## matlockite-type PbFBr
PBEsol results
density: 7.853 g/cm3
avg. NN distance rNN: 2.746 Å
lattice parameter a: 4.142 Å
lattice constant c: 7.545 Å
average nearest-neighbor distance at the 13-coordinate Br site: 3.405 Å
measured: a = 4.18, c = 7.59 Å

## RaNi2As2 [I4/mmm]
r²SCAN results
density: 7.78 g/cm3
energy relative to competing phases: 0 meV per atom
E_coh: 3.98 eV atom⁻¹
total density of states (TDOS) at EF: 0.71 per eV per atom

## KCu3Se3 [Fmmm]
r2SCAN+rVV10 results
density: 4.99 g/cm3
energy relative to competing phases: 11 meV per atom
E_coh: 3.56 eV atom⁻¹
total density of states (TDOS) at EF: 0.47 per eV per atom

## MnNi2Ir [P4/mmm]
r²SCAN results
density: 12.47 g/cm3
energy relative to competing phases: 65 meV per atom
E_coh: 5.09 eV atom⁻¹
total density of states (TDOS) at EF: 0.92 per eV per atom

## ordered Rb0.5Na0.5MnO2 [Pmmn]
r2SCAN+rVV10 results
density: 4.72 g/cm3
E_coh: 4.54 eV atom⁻¹

## Sm3Sc3Pd2Pt [P-62m]
BEEF-vdW results
density: 7.67 g/cm3
total density of states (TDOS) at EF: 1.30 per eV per atom

## Y2Os5B2 [R-3m]
PBE results
density: 14.04 g/cm3
energy relative to competing phases: 93 meV per atom
E_coh: 7.25 eV atom⁻¹
total density of states (TDOS) at EF: 0.96 per eV per atom

## NaAlSiO4 [I-4]
r²SCAN results
density: 2.54 g/cm3
energy relative to competing phases: 6 meV per atom
E_coh: 5.93 eV atom⁻¹
measured: NaAlSiO4 (nepheline, P63): density 2.63 g/cm³

## CuPdO2 [I4122]
r²SCAN results
density: 7.24 g/cm3
energy relative to competing phases: 5 meV per atom
E_coh: 4.13 eV atom⁻¹

## Ca3Fe2Ge3O12 [Ia-3d]
r2SCAN+U results
density: 4.54 g/cm3
energy relative to competing phases: -48 meV per atom

## CdBi2 [I4122]
r²SCAN results
density: 8.39 g/cm3
E_coh: 1.84 eV atom⁻¹
total density of states (TDOS) at EF: 0.07 per eV per atom

## CsIO3 [Pmn21]
r²SCAN results
density: 4.96 g/cm3
energy relative to competing phases: -84 meV per atom
E_coh: 3.11 eV atom⁻¹
measured: CsIO3 (monoclinic): density 4.85 g/cm³

## Lu3Ru11B4 [P6/mmm]
r²SCAN results
density: 10.95 g/cm3
E_coh: 6.22 eV atom⁻¹
total density of states (TDOS) at EF: 0.70 per eV per atom

## Ba2Bi2O2Se3 [C2/m]
r2SCAN+rVV10 results
density: 6.74 g/cm3
energy relative to competing phases: -53 meV per atom
E_coh: 4.33 eV atom⁻¹

## Sr2YCu3O7 [Pmmm]
r²SCAN results
density: 5.83 g/cm3
energy relative to competing phases: 19 meV per atom
E_coh: 5.10 eV atom⁻¹
total density of states (TDOS) at EF: 0.18 per eV per atom

## MoCoP [Pnma]
r²SCAN results
density: 8.61 g/cm3
energy relative to competing phases: -84 meV per atom
E_coh: 5.14 eV atom⁻¹
total density of states (TDOS) at EF: 0.36 per eV per atom